Sulfur (S)
Electron affinity: 2.08 eV

Copper (Cu)
Electron affinity: 1.24 eV

Thallium (Tl)
Electron affinity: 0.32 eV

Europium (Eu)
Electron affinity: 0.12 eV